| Compound | Symmetry | System | Functional | Remark | Result | experiment |
|---|---|---|---|---|---|---|
| SrLaGe | Pnma, No. 62 | - | DFT-r2SCAN | - | number of 5d electrons per lanthanum atom in filled states 2.4; normalized first moment of the occupied La 5d projected density of states about EF -1.65 eV; number of 4f electrons per lanthanum atom in filled states 0.1; normalized first moment of the occupied La 4f projected density of states about EF -1.23 eV; number of 4s electrons per germanium atom in filled states 1.5; normalized first moment of the occupied Ge 4s projected density of states about EF -7.96 eV | - |
| FrAcPo2 | P63/mmc, No. 194 | - | DFT-HSE06 | - | calculated band gap Eg 2.28 eV | - |
| RbAgC2 | P4/mmm, No. 123 | - | DFT (LDA) | - | lowest Γ-point phonon frequency excluding acoustic modes (imaginary reported as negative) 52.48 cm-1 | - |
| CdZnTe2(110)/Pt interface | - | - | r2SCAN with HSE06 band edges | this method failed a lab check: a barrier's change between two contacts on one III–V crystal; this method failed a lab check: a barrier's change between two nitrides or other such compounds on Si or Ge | Ec − EF at the interface 0.68 eV; EF − Ev at the interface 0.80 eV | - |
| Cu2CdSiTe2Se2 | Fmm2, No. 42 | point defect Mg_Cu | DFT-HSE06 | - | (+/0) donor level above the valence band 1.17 eV; (+/0) donor level below the conduction band 0.01 eV | - |
| CoTaTe2 | P3m1, No. 156 | - | r2SCAN+rVV10 | - | ΔE(VB1–VB2) 0.08 eV | - |
| Tm(OH)2Cl | Pnma, No. 62 | - | r2SCAN+rVV10 | - | V/N 11.2 Å^3/atom | volume 11.57 Å³/atom (140 K, diffraction) |
| BaPd2S4 | P21/m, No. 11 | - | DFT-r2SCAN | - | temperature coefficient of the band gap at room temperature -0.42 meV/K; band gap ZPR -86 meV; vibrational correction to the energy gap at room temperature including zero-point motion -175 meV; thermal shift of the energy gap on going from 0 to 300 K -89 meV; average high-frequency dielectric constant ε∞ 9.00 | - |
| KLuYSbO6 | C2, No. 5 | - | DFT-r2SCAN | - | V/N 15.9 Å^3/atom | - |
| VF5 (vanadium pentafluoride) | P212121, No. 19 | - | r2SCAN+rVV10 | - | bulk modulus K 15 GPa | - |
| K2NaLiZn2O4 | Cm, No. 8 | constrained to the Rb2NaLiZn2O4 lattice | DFT-r2SCAN | - | static relative permittivity 13.6 | - |
| Ra2Cu(OH)6 | P21/c | - | DFT-r2SCAN | - | n-type DOS effective mass 9.6 m₀; CB effective density of states at room temperature 7.5e+20 per cm³; energy separation to the next conduction band of the same spin 0.00 eV; exchange splitting between the conduction band minima of the two spin channels 1.53 eV; hole effective mass 9.0 m₀; valence band DOS mass 4.5 m₀ | - |
| PX-phase lead titanate | - | evaluated at temperature T = 300 K | DFT-r2SCAN | - | κph ∥ a 1.1 W/m·K; κL along b 1.1 W/m·K; lattice thermal conductivity along the c axis 3.0 W/m·K | PbTiO3 (P4mm): thermal conductivity 2 W/(m K) (single crystal) |
| Cr3Ga | Pm-3n, No. 223 | - | DFT-r2SCAN | - | imaginary dielectric function ε2 (interband only) at 0.5 eV 42; imaginary dielectric function ε2 (interband only) at 0.75 eV 39; imaginary dielectric function ε2 (interband only) at 1 eV 24; imaginary dielectric function ε2 (interband only) at 1.25 eV 17; imaginary dielectric function ε2 (interband only) at 1.5 eV 19; imaginary dielectric function ε2 (interband only) at 2 eV 18 | - |
| Na2CrF4 | P21/c, No. 14 | - | r2SCAN+U | - | effective mass of holes at 4° to the a-axis 6.3 m₀; hole eff. mass (4° from ab-plane normal) 22 m₀ | - |
| BaZnF4 (barium zinc fluoride) | Cmc21, No. 36 | (100) face, BaZnF4-terminated, with BaZnF4 beneath | DFT-r2SCAN | - | surface energy per unit area 0.54 J/m² | - |
| KTi12Sn2Bi4Sb8 | P6/mmm, No. 191 | - | DFT-r2SCAN | - | ρ 6.66 g cm⁻³; energy above the convex hull of competing phases 41 meV per atom; cohesive energy (E_coh) 3.89 eV atom⁻¹; D(EF) 0.55 per eV per atom | - |
| Hf4Pd | I4/mmm, No. 139 | point defect Mo_Hf (13-fold site), 1 of 20 replaced | DFT-PBEsol | - | average DOS within approximately ±0.4 eV of the Fermi level 0.996 states/eV per atom | - |
| Fe6IrPtAl8 | I4/mmm, No. 139 | - | BEEF-vdW | - | average DOS within approximately ±0.4 eV of the Fermi level 0.822 states/eV per atom; spin polarization near EF -46.79 %; maximum local spin moment 0.723 μ_B | - |
| YPb3 | Pm-3m | - | WC | without LO-TO splitting | top zone-centre optical mode 123 cm-1 | - |
| Au3TaSSe3 | R3m, No. 160 | - | r2SCAN+D3(BJ)-ATM | - | formation energy -0.35 eV atom⁻¹ | - |
| Pd2Pt2In | C2/c, No. 15 | - | DFT-r2SCAN | - | calculated Eg (with SOC) 0.00 eV | - |
| PdP2O6 | Pmna, No. 53 | - | DFT-r2SCAN | - | elastic tensor component C11 158 GPa; elastic tensor component C12 43.7 GPa; elastic tensor component C13 22.2 GPa; elastic tensor component C22 70.0 GPa; elastic tensor component C23 -12.0 GPa; elastic tensor component C33 66.2 GPa | - |
| Ga4PBi2Sb | P-42m, No. 111 | - | rSCAN | - | calculated band gap Eg 0.00 eV | - |
| Pd17In4Se4 | I4/m | - | DFT-r2SCAN | - | Pd–Se nearest-neighbor distance 2.44 Å; shortest Pd–Pd distance 2.73 Å; Pd–In nearest-neighbor distance 2.80 Å | - |
| CdN6 | C2, No. 5 | - | DFT-r2SCAN | - | lowest Γ-point phonon frequency excluding acoustic modes (imaginary reported as negative) 52.52 cm-1; ⟨ε∞⟩ 3.329; direction-averaged n(0) 1.825 | - |
| Mn4Fe3RuNi4Ga4 | P-43m | - | DFT (LDA) | - | transverse elastic wave velocity in the polycrystal 3.104 km s⁻¹; Debye temperature from elastic wave velocities 462.2 K | - |
| Ba2Rh2In | Immm, No. 71 | - | DFT-r2SCAN | - | mean Ba Bader volume 27.4 Å^3; mean Rh Bader volume 26.6 Å^3; mean In Bader volume 26.1 Å^3 | - |
| SrMo6Te6 | P-6, No. 174 | - | r2SCAN+rVV10 | - | N(EF) including spin-orbit coupling 0.15 per eV per atom | - |
| AgHgSF | Pmma, No. 51 | (210) face | DFT-r2SCAN | perhaps lowered by a distortion | surface energy per unit area 0.34 J/m² | - |
| FeCo4Ir15 | P4/mmm, No. 123 | Mössbauer signal from 193Ir nuclei | DFT-r2SCAN | - | site-averaged isomer shift δIS (rel. to Ir metal) 0.41 mm/s | - |
| orthorhombic cesium lead bromide | Pnma, No. 62 | - | r2SCAN shifted to the HSE06 gap + SOC | - | zero-frequency electronic refractive index 2.12; ε∞ 4.50; RI at 589 nm 2.35; double refraction at long wavelengths 0.061; double refraction for 589 nm light 0.176; lowest photon energy with direct absorption coefficient α_dir ≥ 1 μm⁻¹ 1.68 eV | - |